crystal; symmetry; functional; transverse speed of sound in a polycrystal [km/s]; elastic Debye temperature [K]; experiment
SrAgAs; No. 71; HSE06; 2.250; 252.7; SrAgAs (P63/mmc): Debye temperature = 220 K (single crystal, calorimetric, low-temperature Cp/T fit with T^3 and T^5 terms)